ω-tantalum metal (space group P6/mmm)
functional: BLYP
volume: 19.3 Å³ per atom
measured: Ta (P-421m): volume 18.44 Å³/atom (295 K, diffraction)